Simulation summary

| Formula | Space group | Theory | Atomic volume [A^3/atom] | observed |
|---|---|---|---|---|
| tetragonal CsNa2Pb2Cl7 | #139 | GGA-PBEsol | 30.3 | - |
| orthorhombic Cs2AuAs | #63 | r²SCAN | 37.0 | - |
| SrAuCl | Pnma | r²SCAN+rVV10 | 26.5 | - |
| tetragonal MgNi | #123 | r²SCAN | 13.7 | - |
| monoclinic Ca7N10 | #12 | r²SCAN | 14.1 | - |
| Cs2Pd3Se4 | Fmmm | GGA-PBE | 31.0 | - |
| Sr3La | Pm-3m | PET-OMAD-S (machine-learned potential) | 46.3 | - |
| monoclinic Tl4BS3I | #9 | r²SCAN | 31.1 | - |
| monoclinic LiAl2BrCl6 | #9 | r²SCAN+rVV10 | 28.6 | - |
| inverse perovskite K3AuO | - | GGA-PBE | 30.0 | volume = 28.78 Å³/atom (diffraction) |
| TiWC | I-4m2 | PW91 | 13.0 | - |
| tetragonal BaCN2 | - | HSE | 16.4 | - |